Simulation summary

Experimentally, Ni2U (hexagonal Laves, P63/mmc) has a saturation moment per atom of 0.0433 μB.
Task: estimate the r2SCAN result for Ni₂U (P6/mmm) (remark: the magnetic order is undecided).
Answer: maximum on-site magnetic moment 0.36 Bohr magnetons, spontaneous magnetization 0.00 T, absolute value of the spin polarization at E_F 0.0 % and magnetic energy difference ΔE = E_other − E_FM (lowest-energy other order) -1.5 meV per magnetic atom

Q: What does r2SCAN give for Mo₂Ti₃S₂ (Imm2) (remark: the magnetic order is undecided)?
A: The maximum on-site magnetic moment is 0.20 Bohr magnetons, the spontaneous magnetization is 0.07 T, the absolute value of the spin polarization at E_F is 10 % and the magnetic energy difference ΔE = E_other − E_FM (lowest-energy other order) is 0.0 meV per magnetic atom.

Q: What does r²SCAN+U give for NiP2O6 (C2/c)?
A: The maximum on-site magnetic moment is 1.74 Bohr magnetons, the spontaneous magnetization is 0.00 T and the magnetic energy difference ΔE = E_other − E_FM (lowest-energy other order) is -2 meV per magnetic atom.

Task: estimate the r2SCAN result for GaMoFe₂ (Fm-3m).
Answer: maximum on-site magnetic moment 2.43 Bohr magnetons, spontaneous magnetization 0.00 T, absolute value of the spin polarization at E_F 0.0 % and magnetic energy difference ΔE = E_other − E_FM (lowest-energy other order) -281 meV per magnetic atom

In the lab, LaFeO3 (Pnma) shows an ordered moment of 3.77 μB (powder, for Fe, time-of-flight neutron diffraction) and a saturation magnetisation of 0.00829 T (orthoferrite (perovskite), 298 K, weak net moment of canted antiferromagnet).
Task: estimate the PBE result for lanthanum orthoferrite (LaFeO₃).
Answer: maximum on-site magnetic moment 3.56 Bohr magnetons, spontaneous magnetization 0.00 T and magnetic energy difference ΔE = E_other − E_FM (lowest-energy other order) -140 meV per magnetic atom

Q: What does r²SCAN+U give for Ca3Cu2Mn3O12 (P1) (remark: the magnetic order is undecided)?
A: The maximum on-site magnetic moment is 2.64 Bohr magnetons, the spontaneous magnetization is 0.25 T and the magnetic energy difference ΔE = E_other − E_FM (lowest-energy other order) is -31 meV per magnetic atom.

Experiment gives Cu2O(SO4) (monoclinic dolerophanite, C2/m) an ordered moment of 0.86 μB (for Cu, 1.5 K, neutron powder diffraction). Experiment gives CuS0.5O2.5 (alloy, C2/m) a saturation moment per atom of 0.0575 μB (along b, 1.5 K, neutron diffraction).
Q: What does r2SCAN give for Cu₂O(SO₄) (copper oxysulfate) (Fddd)?
A: The maximum on-site magnetic moment is 0.64 Bohr magnetons, the spontaneous magnetization is 0.00 T and the magnetic energy difference ΔE = E_other − E_FM (lowest-energy other order) is -18 meV per magnetic atom.

In experiments on CrInO3 (Pnma), the ordered moment is 2.5 μB (for Cr, 1.5 K, neutron powder diffraction).
Q: What does r²SCAN+U give for CrInO₃ (R-3) (remark: the magnetic order is undecided)?
A: The maximum on-site magnetic moment is 2.47 Bohr magnetons, the spontaneous magnetization is 0.62 T and the magnetic energy difference ΔE = E_other − E_FM (lowest-energy other order) is 0.5 meV per magnetic atom.

Q: What does r²SCAN+U give for SnCoK₂O₄ (I-4)?
A: The maximum on-site magnetic moment is 2.50 Bohr magnetons, the spontaneous magnetization is 0.27 T and the magnetic energy difference ΔE = E_other − E_FM (lowest-energy other order) is 1 meV per magnetic atom.

Q: What does r2SCAN give for Ir₂NpGe₂ (C2/m)?
A: The maximum on-site magnetic moment is 3.40 Bohr magnetons, the spontaneous magnetization is 0.00 T, the absolute value of the spin polarization at E_F is 0.0 % and the magnetic energy difference ΔE = E_other − E_FM (lowest-energy other order) is -32 meV per magnetic atom.

Q: What does r2SCAN give for PdMnLiSi (F-43m)?
A: The maximum on-site magnetic moment is 3.94 Bohr magnetons, the spontaneous magnetization is 0.87 T, the absolute value of the spin polarization at E_F is 45 % and the magnetic energy difference ΔE = E_other − E_FM (lowest-energy other order) is 144 meV per magnetic atom.

Q: What does r2SCAN give for OsNaO₂Cl₂ (Amm2) (remark: the magnetic order is undecided)?
A: The maximum on-site magnetic moment is 0.07 Bohr magnetons, the spontaneous magnetization is 0.02 T, the absolute value of the spin polarization at E_F is 1 % and the magnetic energy difference ΔE = E_other − E_FM (lowest-energy other order) is 3 meV per magnetic atom.

Q: What does r2SCAN give for CuPSe₃ (P-31m) (remark: the magnetic order is undecided)?
A: The maximum on-site magnetic moment is 0.06 Bohr magnetons, the spontaneous magnetization is 0.02 T, the absolute value of the spin polarization at E_F is 1 % and the magnetic energy difference ΔE = E_other − E_FM (lowest-energy other order) is 0.3 meV per magnetic atom.

Q: What does r2SCAN give for Mg₃CuO₄ (Cmmm)?
A: The maximum on-site magnetic moment is 0.67 Bohr magnetons, the spontaneous magnetization is 0.00 T and the magnetic energy difference ΔE = E_other − E_FM (lowest-energy other order) is -2 meV per magnetic atom.

When Mn2TmGe2 (I4/mmm) is measured, the ordered moment is 6.63 μB (polycrystal, for Tm, 2 K, neutron powder diffraction).
Q: What does r2SCAN give for Mn₂TmGe₂ (I4/mmm) (remark: 4f moments left out)?
A: The maximum on-site magnetic moment is 3.46 Bohr magnetons, the spontaneous magnetization is 0.00 T, the absolute value of the spin polarization at E_F is 0.0 % and the magnetic energy difference ΔE = E_other − E_FM (lowest-energy other order) is -46 meV per magnetic atom.

Q: What does r2SCAN give for Ca2FePt3 (P63/mmc)?
A: The maximum on-site magnetic moment is 3.27 Bohr magnetons, the spontaneous magnetization is 0.36 T, the absolute value of the spin polarization at E_F is 42 % and the magnetic energy difference ΔE = E_other − E_FM (lowest-energy other order) is 12.3 meV per magnetic atom.

Task: estimate the r2SCAN result for RuPtO₄ (Cmmm).
Answer: maximum on-site magnetic moment 0.93 Bohr magnetons, spontaneous magnetization 0.00 T, absolute value of the spin polarization at E_F 0.0 % and magnetic energy difference ΔE = E_other − E_FM (lowest-energy other order) -83.9 meV per magnetic atom

Q: What does r²SCAN+U give for Li5VOF5 (P4/mmm)?
A: The maximum on-site magnetic moment is 2.15 Bohr magnetons, the spontaneous magnetization is 0.00 T and the magnetic energy difference ΔE = E_other − E_FM (lowest-energy other order) is -213 meV per magnetic atom.

Task: estimate the r²SCAN+U result for MnNiCa₂O₆ (R3) (remark: the magnetic order is undecided).
Answer: maximum on-site magnetic moment 2.63 Bohr magnetons, spontaneous magnetization 0.31 T and magnetic energy difference ΔE = E_other − E_FM (lowest-energy other order) 0.0 meV per magnetic atom

Task: estimate the r2SCAN result for IrKCl₂F₄ (P4₂/mcm).
Answer: maximum on-site magnetic moment 0.85 Bohr magnetons, spontaneous magnetization 0.00 T and magnetic energy difference ΔE = E_other − E_FM (lowest-energy other order) -17 meV per magnetic atom

Task: estimate the r²SCAN+U result for CoRb₂O₃ (Cmcm).
Answer: maximum on-site magnetic moment 2.13 Bohr magnetons, spontaneous magnetization 0.00 T and magnetic energy difference ΔE = E_other − E_FM (lowest-energy other order) -34 meV per magnetic atom

Task: estimate the PBE result for BeFeO4 (I-4).
Answer: maximum on-site magnetic moment 1.17 Bohr magnetons, spontaneous magnetization 0.00 T and magnetic energy difference ΔE = E_other − E_FM (lowest-energy other order) -14 meV per magnetic atom

Task: estimate the r2SCAN result for TiOF (titanium(III) oxyfluoride) (P4/mmm) (remark: the magnetic order is undecided).
Answer: maximum on-site magnetic moment 0.22 Bohr magnetons, spontaneous magnetization 0.00 T, absolute value of the spin polarization at E_F 0.0 % and magnetic energy difference ΔE = E_other − E_FM (lowest-energy other order) -2 meV per magnetic atom

Task: estimate the r²SCAN+U result for perovskite samarium nickelate (Pnma) (remark: 4f moments left out).
Answer: maximum on-site magnetic moment 1.45 Bohr magnetons, spontaneous magnetization 0.21 T and magnetic energy difference ΔE = E_other − E_FM (lowest-energy other order) 34 meV per magnetic atom

Q: What does r2SCAN give for MnCuKO₃ (C2/c)?
A: The maximum on-site magnetic moment is 3.08 Bohr magnetons, the spontaneous magnetization is 0.00 T and the magnetic energy difference ΔE = E_other − E_FM (lowest-energy other order) is -40 meV per magnetic atom.

Task: estimate the r²SCAN+rVV10 result for CoFeSe4 (P21/c).
Answer: maximum on-site magnetic moment 1.13 Bohr magnetons, spontaneous magnetization 0.12 T, absolute value of the spin polarization at E_F 94 % and magnetic energy difference ΔE = E_other − E_FM (lowest-energy other order) 22 meV per magnetic atom

Task: estimate the r²SCAN+rVV10 result for UCI (C2/m).
Answer: maximum on-site magnetic moment 1.75 Bohr magnetons, spontaneous magnetization 0.00 T and magnetic energy difference ΔE = E_other − E_FM (lowest-energy other order) -36 meV per magnetic atom

Task: estimate the r²SCAN+rVV10 result for ThSr₂P₂ (P-3m1).
Answer: maximum on-site magnetic moment 0.06 Bohr magnetons, spontaneous magnetization 0.02 T and absolute value of the spin polarization at E_F 10 %

Q: What does PBEsol give for CoTi (Pm-3m) (remark: the magnetic order is undecided)?
A: The maximum on-site magnetic moment is 0.76 Bohr magnetons, the spontaneous magnetization is 0.33 T, the absolute value of the spin polarization at E_F is 19 % and the magnetic energy difference ΔE = E_other − E_FM (lowest-energy other order) is 0.0 meV per magnetic atom.

Task: estimate the r²SCAN+rVV10 result for GdCsGeS₄ (P2₁).
Answer: maximum on-site magnetic moment 6.98 Bohr magnetons, spontaneous magnetization 0.00 T and magnetic energy difference ΔE = E_other − E_FM (lowest-energy other order) 0.0 meV per magnetic atom

Task: estimate the r2SCAN result for Cr2Be3Si (P63/mmc).
Answer: maximum on-site magnetic moment 2.21 Bohr magnetons, spontaneous magnetization 0.00 T, absolute value of the spin polarization at E_F 0.0 % and magnetic energy difference ΔE = E_other − E_FM (lowest-energy other order) -69 meV per magnetic atom

Task: estimate the r²SCAN+U result for V₂MnK₂O₇ (C2/m) (remark: the magnetic order is undecided).
Answer: maximum on-site magnetic moment 4.18 Bohr magnetons, spontaneous magnetization 0.31 T and magnetic energy difference ΔE = E_other − E_FM (lowest-energy other order) -0.2 meV per magnetic atom